Computed values

BiP5Y6 (space group C2/m) by PET-OMAD-S (machine-learned potential) → compression modulus 82 GPa
Y2ZnO4 (space group C2/m), N on O's site, site 4i at 0.25 0 0.37 by r2SCAN with HSE06 band edges → no-phonon line energy for electron trapping by the defect in charge state 0 2.90 eV
ZnAs (space group Pbca) by LAK → volume per atom 20.6 Å3/atom [expt.: volume 19.49 Å³/atom (300 K, diffraction)]
Cr8Re (space group I4/mmm) by TPSS → N(E) within ~0.2 eV of EF 0.801 states/eV per atom
gamma-N5P3 by r2SCAN → K/μ 1.13, compressional wave velocity 9.38 km s⁻¹, transverse acoustic velocity 5.97 km s⁻¹, mean sound velocity vm 6.57 km s⁻¹, Debye characteristic temperature 927 K, κph,min 2.7 W m-1 K-1
CaOsRuO6 (space group P312) by LAK → magnetization M 0.00 μB/atom
K4O5U (space group I4/m) by HSE06 → calculated minimum direct band gap 4.30 eV, calculated band-gap energy (incl. SOC) 3.85 eV, crystal density 4.21 g/cm^3, decomposition energy (negative if stable) 25 meV per atom
TlUH2Cl8 (space group P-1) by r2SCAN+rVV10 shifted to the HSE06 gap → threshold energy for direct absorption of 1 per micrometer 4.45 eV, calculated absorption onset relative to the band gap 1.02 eV, threshold energy for direct absorption of 10 per micrometer 4.66 eV, α at 589 nm (direct transitions only) 0.00 per μm, η_max of an ideal 0.5 μm thick solar cell (direct transitions only) 0.1 %
MnSe4Ta2 (space group C2/m), absolute temperature 300 K by r2SCAN → κ-weighted median phonon group velocity for transport along the least conductive direction 1.2 km s⁻¹, median lifetime of the phonons responsible for heat conduction along the hardest heat-flow direction 12 ps
Sn2Y3Zn4 (space group C2/m) by r2SCAN → tin 5p occupation number per atom 3.6, occupied Sn 5p band center relative to the Fermi level -2.42 eV
HgO4S (space group Pmn21), holes by r2SCAN+SOC → peak thermoelectric power factor per relaxation time at room temperature 30 ×10¹⁰ W/(m K² s), peak thermoelectric power factor per relaxation time at 600 K 59 ×10¹⁰ W/(m K² s), peak thermoelectric power factor per relaxation time at 900 K 74 ×10¹⁰ W/(m K² s)
Cu2PdY2 (space group C2/m) by r2SCAN → Fermi-level DOS projected onto Y 4d orbitals (per eV per Y atom) 0.97, Fermi-level DOS projected onto Pd 4d orbitals (per eV per Pd atom) 0.13, Fermi-level DOS projected onto Cu 3d orbitals (per eV per Cu atom) 0.075
CdF6Pu (space group R-3m) by r2SCAN+U → principal component of the electric field gradient at the cadmium site -0.56 ×10²¹ V/m², ηQ(Cd) 0.00, principal component of the electric field gradient at the fluorine site 7.91 ×10²¹ V/m², ηQ(F) 0.05
Nb12PtZn3 (space group Pmmm) by r2SCAN → reflectivity at 450 nm 62 %, reflectivity at 550 nm 62 %, reflectivity at 633 nm 64 %, reflectivity at 650 nm 64 %
Ba5Nb2O10 (space group Cmc21) by HSE06 → optical dielectric constant 3.85, RI 1.96, birefringence 0.054, reflectance in the transparent region below the gap 0.106, electronic polarizability volume 33.9 Å³ per formula unit
PrOF (space group P4/nmm) by r2SCAN → lowest optical phonon frequency at Γ (imaginary shown as negative) 91.05 cm^-1